Calculated properties

Crystal  Symmetry  Functional  Result  expt.
CsPbBiS₃  P3m1, trigonal  r2SCAN, of the electrons alone, at long wavelengths  birefringence 0.577; refractive index 2.861  -
LiIn(CO3)2  R-3  HSE06, of the electrons alone, at long wavelengths  birefringence 0.225; refractive index 1.688  -
KCuTe  P6₃/mmc, hexagonal  r2SCAN, of the electrons alone, at long wavelengths  birefringence 0.824  -
NaAuSe  Cmcm, orthorhombic  r2SCAN, of the electrons alone, at long wavelengths  birefringence 0.585  -
yttrium selenide fluoride  Pmmn, orthorhombic  r2SCAN, of the electrons alone  birefringence 0.645; refractive index 2.054  -
Zr(SCN)₂S  P-1, triclinic  r2SCAN, of the electrons alone, at long wavelengths  birefringence 0.492; refractive index 2.235  -
cubic Tl2SiF6  Fm-3m  HSE06, of the electrons alone, at long wavelengths  birefringence 0.000; refractive index 1.530  refractive index 1.546 (powder, at 589 nm, grain immersion in white light)
sodium magnesium orthophosphate  Pca2₁, orthorhombic  r2SCAN, of the electrons alone, at long wavelengths  birefringence 0.003; refractive index 1.497  -